Simulation summary

With DFT (r2SCAN), we obtain for O8Rh4Y in R-3m, rhombohedral an E_hull of 100 meV/atom, a cohesive energy (E_coh) of 5.14 eV atom⁻¹, a N(E_F) of 0.08 per eV per atom, a bare linear specific-heat coefficient γ_b of 2.6 mJ/(mol K²) and a density ρ of 6.31 g/cm³.
With DFT (r2SCAN), we obtain for CCo3 in Pnma, orthorhombic an E_hull of 234 meV/atom, a cohesive energy (E_coh) of 5.21 eV atom⁻¹, a N(E_F) of 0.82 per eV per atom, a bare linear specific-heat coefficient γ_b of 7.76 mJ/(mol K²) and a density ρ of 8.69 g/cm³. Experimentally, it has a density of 8.07 g/cm³ (X-ray density).
Calculations on SbSr2 in I4/mmm, tetragonal with r2SCAN+rVV10 yield an E_hull of 30 meV/atom, a cohesive energy (E_coh) of 3.29 eV atom⁻¹, a N(E_F) of 0.27 per eV per atom, a bare linear specific-heat coefficient γ_b of 1.95 mJ/(mol K²), a density ρ of 4.43 g/cm³ and a formation enthalpy with spin-orbit coupling of -1.057 eV atom⁻¹.
Calculations on AgGaPd2 in P4/mmm, tetragonal with DFT (r2SCAN) yield an E_hull of 30 meV/atom, a cohesive energy (E_coh) of 3.93 eV atom⁻¹, a N(E_F) of 0.28 per eV per atom, a bare linear specific-heat coefficient γ_b of 2.68 mJ/(mol K²) and a density ρ of 10.66 g/cm³.
Calculations on Rh5Sc2Te in Pbam, orthorhombic with DFT (r2SCAN) yield an E_hull of 0.0 meV/atom, a cohesive energy (E_coh) of 5.51 eV atom⁻¹, a N(E_F) of 0.46 per eV per atom, a bare linear specific-heat coefficient γ_b of 8.64 mJ/(mol K²), a density ρ of 9.75 g/cm³ and a formation enthalpy with spin-orbit coupling of -0.807 eV atom⁻¹.
Calculations on Ba2Ag3ZnIn4 in P-4m2 with DFT (r2SCAN) yield an E_hull of 46 meV/atom, a cohesive energy (E_coh) of 2.74 eV atom⁻¹, a N(E_F) of 0.57 per eV per atom, a bare linear specific-heat coefficient γ_b of 13.4 mJ/(mol K²) and a density ρ of 6.99 g/cm³.
With DFT (r2SCAN), we obtain for LaNi4P3 in P4/mmm an E_hull of 57 meV/atom, a cohesive energy (E_coh) of 4.92 eV atom⁻¹, a N(E_F) of 0.78 per eV per atom, a bare linear specific-heat coefficient γ_b of 14.80 mJ/(mol K²) and a density ρ of 6.63 g/cm³.
With r2SCAN+rVV10, we obtain for Ni2FeSe3 in P21/m an E_hull of 83 meV/atom, a cohesive energy (E_coh) of 4.09 eV atom⁻¹, a N(E_F) of 0.58 per eV per atom, a bare linear specific-heat coefficient γ_b of 8.22 mJ/(mol K²) and a density ρ of 6.33 g/cm³.
With DFT (r2SCAN), we obtain for SrPt2Al4 in Pnma an E_hull of 106 meV/atom, a cohesive energy (E_coh) of 4.78 eV atom⁻¹, a N(E_F) of 0.34 per eV per atom, a bare linear specific-heat coefficient γ_b of 5.53 mJ/(mol K²), a density ρ of 7.62 g/cm³ and a formation enthalpy with spin-orbit coupling of -0.834 eV atom⁻¹.
With DFT (r2SCAN), we obtain for Mg8SrZn4 in I4/mmm, tetragonal an E_hull of 5 meV/atom, a cohesive energy (E_coh) of 1.76 eV atom⁻¹, a N(E_F) of 0.34 per eV per atom, a bare linear specific-heat coefficient γ_b of 10.3 mJ/(mol K²) and a density ρ of 3.35 g/cm³.
With r2SCAN+rVV10, we obtain for BSTa in R-3m, rhombohedral an E_hull of 17 meV/atom, a cohesive energy (E_coh) of 6.95 eV atom⁻¹, a N(E_F) of 0.15 per eV per atom, a bare linear specific-heat coefficient γ_b of 1.08 mJ/(mol K²), a density ρ of 8.85 g/cm³ and a formation enthalpy with spin-orbit coupling of -1.034 eV atom⁻¹.
With DFT (r2SCAN), we obtain for CMo2Zn in R3m, rhombohedral an E_hull of 97 meV/atom, a cohesive energy (E_coh) of 5.11 eV atom⁻¹, a N(E_F) of 0.60 per eV per atom, a bare linear specific-heat coefficient γ_b of 5.64 mJ/(mol K²) and a density ρ of 8.54 g/cm³.
Calculations on AcPuTe2 in R-3m, rhombohedral with r2SCAN+rVV10 yield an E_hull of 0.0 meV/atom, a cohesive energy (E_coh) of 4.76 eV atom⁻¹, a N(E_F) of 0.64 per eV per atom, a bare linear specific-heat coefficient γ_b of 6.00 mJ/(mol K²), a density ρ of 8.78 g/cm³ and a formation enthalpy with spin-orbit coupling of -1.558 eV atom⁻¹.
With r2SCAN+rVV10, we obtain for Ra4Pd in P2/m an E_hull of 0.0 meV/atom, a cohesive energy (E_coh) of 2.46 eV atom⁻¹, a N(E_F) of 0.57 per eV per atom, a bare linear specific-heat coefficient γ_b of 6.70 mJ/(mol K²), a density ρ of 5.80 g/cm³ and a formation enthalpy with spin-orbit coupling of -0.236 eV atom⁻¹.
Calculations on Mg3Pt4Cu in P4/mmm with DFT (r2SCAN) yield an E_hull of 10 meV/atom, a cohesive energy (E_coh) of 4.71 eV atom⁻¹, a N(E_F) of 0.24 per eV per atom, a bare linear specific-heat coefficient γ_b of 4.56 mJ/(mol K²), a density ρ of 12.78 g/cm³ and a formation enthalpy with spin-orbit coupling of -0.704 eV atom⁻¹.
Calculations on GaGePt2Y in P4/nmm, tetragonal with DFT (r2SCAN) yield an E_hull of 57 meV/atom, a cohesive energy (E_coh) of 5.41 eV atom⁻¹, a N(E_F) of 0.45 per eV per atom, a bare linear specific-heat coefficient γ_b of 5.30 mJ/(mol K²), a density ρ of 11.25 g/cm³ and a formation enthalpy with spin-orbit coupling of -0.955 eV atom⁻¹.
With r2SCAN+U+rVV10, we obtain for Cl9Mn2Rb3Tl in P-3m1, trigonal an E_hull of 42 meV/atom, a N(E_F) of 0.11 per eV per atom, a bare linear specific-heat coefficient γ_b of 3.9 mJ/(mol K²), a density ρ of 3.56 g/cm³ and a formation enthalpy with spin-orbit coupling of -1.748 eV atom⁻¹.
Calculations on Hf5Ge3P in P63/mcm with DFT (r2SCAN) yield an E_hull of 3 meV/atom, a cohesive energy (E_coh) of 6.11 eV atom⁻¹, a N(E_F) of 0.34 per eV per atom, a bare linear specific-heat coefficient γ_b of 7.20 mJ/(mol K²), a density ρ of 11.69 g/cm³ and a formation enthalpy with spin-orbit coupling of -0.909 eV atom⁻¹.
Calculations on Nb2PtTa3 in P4/mmm, tetragonal with DFT (r2SCAN) yield an E_hull of 95 meV/atom, a cohesive energy (E_coh) of 7.31 eV atom⁻¹, a N(E_F) of 0.77 per eV per atom, a bare linear specific-heat coefficient γ_b of 10.92 mJ/(mol K²), a density ρ of 14.6 g/cm³ and a formation enthalpy with spin-orbit coupling of -0.245 eV atom⁻¹.
Calculations on Mg8Au2In3 in Cmmm with DFT (r2SCAN) yield an E_hull of 41 meV/atom, a cohesive energy (E_coh) of 2.41 eV atom⁻¹, a N(E_F) of 0.35 per eV per atom, a bare linear specific-heat coefficient γ_b of 10.9 mJ/(mol K²), a density ρ of 5.18 g/cm³ and a formation enthalpy with spin-orbit coupling of -0.286 eV atom⁻¹.
With DFT (r2SCAN), we obtain for Al8C7Zr in R-3m, rhombohedral an E_hull of 11 meV/atom, a cohesive energy (E_coh) of 5.80 eV atom⁻¹, a N(E_F) of 0.06 per eV per atom, a bare linear specific-heat coefficient γ_b of 2.2 mJ/(mol K²) and a density ρ of 3.48 g/cm³.
With DFT (r2SCAN), we obtain for Nb2Se3 in C2/m, monoclinic an E_hull of 38 meV/atom, a cohesive energy (E_coh) of 5.09 eV atom⁻¹, a N(E_F) of 0.37 per eV per atom, a bare linear specific-heat coefficient γ_b of 4.35 mJ/(mol K²) and a density ρ of 6.76 g/cm³. Measurements on Nb2Se3 (Mo2S3 type, P21/m) find a density of 7.012 g/cm³ (X-ray density, X-ray diffraction). Measurements on Nb2Se3 (P21/m) find a Sommerfeld coefficient of 9.95 mJ/(mol K²) (by relaxation calorimetry, on a flux-grown single crystal).
Calculations on Ag2CuSnS4 in I-4 with DFT (r2SCAN) yield an E_hull of 18 meV/atom, a cohesive energy (E_coh) of 3.40 eV atom⁻¹, a N(E_F) of 0.65 per eV per atom, a bare linear specific-heat coefficient γ_b of 12.32 mJ/(mol K²), a density ρ of 4.93 g/cm³ and a formation enthalpy with spin-orbit coupling of -0.305 eV atom⁻¹.
Calculations on Al2BaSi2 in I4/mmm, tetragonal with DFT (r2SCAN) yield an E_hull of 12 meV/atom, a cohesive energy (E_coh) of 4.07 eV atom⁻¹, a N(E_F) of 0.19 per eV per atom, a bare linear specific-heat coefficient γ_b of 2.20 mJ/(mol K²) and a density ρ of 3.57 g/cm³.
With DFT (r2SCAN), we obtain for PtSbZr in Pnma, orthorhombic an E_hull of 184 meV/atom, a cohesive energy (E_coh) of 5.47 eV atom⁻¹, a N(E_F) of 0.69 per eV per atom, a bare linear specific-heat coefficient γ_b of 4.89 mJ/(mol K²), a density ρ of 11.21 g/cm³ and a formation enthalpy with spin-orbit coupling of -0.812 eV atom⁻¹.
With DFT (r2SCAN), we obtain for PdSiSr in P2_1/c, monoclinic an E_hull of 32 meV/atom, a cohesive energy (E_coh) of 4.30 eV atom⁻¹, a N(E_F) of 0.26 per eV per atom, a bare linear specific-heat coefficient γ_b of 1.86 mJ/(mol K²) and a density ρ of 5.34 g/cm³.
Calculations on MgSnY in P-62m, hexagonal with DFT (r2SCAN) yield an E_hull of 70 meV/atom, a cohesive energy (E_coh) of 3.64 eV atom⁻¹, a N(E_F) of 0.46 per eV per atom, a bare linear specific-heat coefficient γ_b of 3.24 mJ/(mol K²), a density ρ of 5.04 g/cm³ and a formation enthalpy with spin-orbit coupling of -0.610 eV atom⁻¹.
With DFT (r2SCAN), we obtain for MgSc4Zn3 in R-3m, rhombohedral an E_hull of 12 meV/atom, a cohesive energy (E_coh) of 3.09 eV atom⁻¹, a N(E_F) of 0.74 per eV per atom, a bare linear specific-heat coefficient γ_b of 14.08 mJ/(mol K²) and a density ρ of 4.27 g/cm³.
With DFT (r2SCAN), we obtain for MgPdZn11 in C2/m, monoclinic an E_hull of 52 meV/atom, a cohesive energy (E_coh) of 1.81 eV atom⁻¹, a N(E_F) of 0.29 per eV per atom, a bare linear specific-heat coefficient γ_b of 8.8 mJ/(mol K²) and a density ρ of 7.22 g/cm³.
With r2SCAN+rVV10, we obtain for SrY2Se3 in Immm an E_hull of 42 meV/atom, a cohesive energy (E_coh) of 5.24 eV atom⁻¹, a N(E_F) of 0.38 per eV per atom, a bare linear specific-heat coefficient γ_b of 5.34 mJ/(mol K²) and a density ρ of 5.48 g/cm³.
With DFT (r2SCAN), we obtain for Ca3Rh4Si4 in I-43m, cubic an E_hull of 13 meV/atom, a cohesive energy (E_coh) of 5.20 eV atom⁻¹, a N(E_F) of 0.36 per eV per atom, a bare linear specific-heat coefficient γ_b of 9.3 mJ/(mol K²) and a density ρ of 5.27 g/cm³.
Calculations on AuI3Sr3 in P2_1/m, monoclinic with r2SCAN+rVV10 yield an E_hull of 33 meV/atom, a cohesive energy (E_coh) of 3.45 eV atom⁻¹, a N(E_F) of 0.13 per eV per atom, a bare linear specific-heat coefficient γ_b of 2.17 mJ/(mol K²), a density ρ of 5.00 g/cm³ and a formation enthalpy with spin-orbit coupling of -1.450 eV atom⁻¹.